According to DFT (LDA), zinc-blende InP (space group F-43m) (-1% biaxial strain in the (001) plane) has an energy difference ΔE with respect to the unstrained lattice of 1.496 meV atom⁻¹ and a mean in-plane stress σ∥ (positive = tensile) of -0.973 GPa.
According to DFT-r2SCAN, PbSi₂N₄ (space group I4̄2d) has a computed electronic band gap of 1.3 eV.
According to DFT-PBE, zinc blende BP (+1.5% (110) biaxial strain) has a computed Eg^dir of 3.091 eV. When BP (F-43m) is measured, the smallest direct gap is 4.25 eV (film, photo- and electroreflectance).
According to DFT-PBEsol, the Nb-Mo compound NbMo (space group P4/mmm) (periodic 3/3 multilayer) has a DOS near EF (about ±0.4 eV) of 0.649 states/eV per atom, a Voigt–Reuss–Hill shear modulus of 84.42 GPa, an E_VRH of 225.5 GPa, an unscreened plasma energy averaged over polarisation directions of 7.402 eV, a free-carrier plasma energy in the ab plane of 7.706 eV and an ωp ∥ c of 6.753 eV.
According to DFT-r2SCAN, the Y-Nb-Ru compound Y₂NbRu₃ (space group Cmmm) has a density ρ of 8.70 g/cm³, a formation energy with respect to competing phases of 0 meV atom⁻¹, a cohesive energy of 5.95 eV/atom and a DOS at EF of 0.30 per eV per atom.
At the r2SCAN+rVV10, from the optical spectrum level, Na4In2PbSn (space group Pmmm) shows a conduction-electron plasma energy of 7.28 eV.
At the DFT-r2SCAN level, ScBe3As3 (space group P63/mmc) shows a net magnetic moment μ of 0.0 μB per atom.
At the DFT-r2SCAN level, CuU₃O₁₀ (copper uranium oxide) (space group P1̄) shows a net magnetic moment μ of 0.0 μB per atom.
At the r2SCAN+U level, Na₂MgNi₃O₈ (sodium magnesium nickel oxide) (space group C2/m) shows a net magnetic moment μ of 0.0 μB per atom.
According to vdW-DF2, TlOH·H₂O (space group Pc) has a cell volume per atom of 13 Å3/atom.
At the MEAM (force field) level, L11 PtCu (space group R-3m) (at 3 GPa) shows a cell volume per atom of 14 Å3/atom.
At the PET-MAD-S 1.6+D3(BJ) (machine-learned potential) level, a nanosheet of Sb₂Se₃ (space group Pnma) (1 layer thick) shows a cleavage energy Ecl of 0.4 J/m².
According to DFT-PBEsol, InGaAlSb₃ (indium gallium aluminum antimonide) (space group P3m1) has a lowest zone-centre optic mode frequency (negative when imaginary) of 33.39 1/cm.
At the PET-OMAD-S+D3(BJ) (machine-learned potential) level, a sheet of SnS2 (two layers, turned 180°, S over Sn) shows an adhesion energy between the two layers of 0.464 J/m².
According to DFT-r2SCAN, Pd₃Bi₂S₂ (palladium bismuth sulfide) (space group I2₁3) has an E_f of -0.4 eV/atom.
At the DFT-r2SCAN level, BaMnRuP₂ (barium manganese ruthenium phosphide) (space group P4/mmm) shows a cell volume per atom of 21 Å3/atom.
According to DFT-r2SCAN, AcMnSi (space group P4/nmm) has a net magnetic moment μ of 0.0 μB per atom.
At the Boltzmann equation in r2SCAN+rVV10 level, SrB2S4 (space group I422) (temperature: 300) shows an average lattice thermal conductivity at 300 K from the Boltzmann transport equation with r2SCAN of 10.55 W/(m·K).
At the PBE+D3(BJ) level, a nanosheet of GaS (gallium sulfide) (space group R3̄m) (2L) shows a cleavage energy Ecl of 0.3 J/m².
According to DFT-r2SCAN, ScCl2 (space group Pm) (no spin) has a cell volume per atom of 23 Å3/atom.
According to GW (G0W0 from PBE), c-BN (P = 8 GPa) has a computed electronic band gap of 6.1 eV. In experiments on BN (cubic, F-43m) at ambient pressure, the band gap is 6.4 eV.
According to DFT-PBEsol, the Cs-Au compound CsAu (space group Pm3̄m) has a cell volume per atom of 36 Å3/atom. Measurements on it find a volume of 38.60 Å³/atom (293 K, diffraction).
According to AM05, zinc blende ZnSe has a cell volume per atom of 23 Å3/atom. As measured, it has a volume of 22.55 Å³/atom (diffraction).
According to PET-OMat-S (machine-learned potential), the Fe-Co-Pt compound Fe₄CoPt₅ (space group P4/mmm) has a K0 of 193 GPa.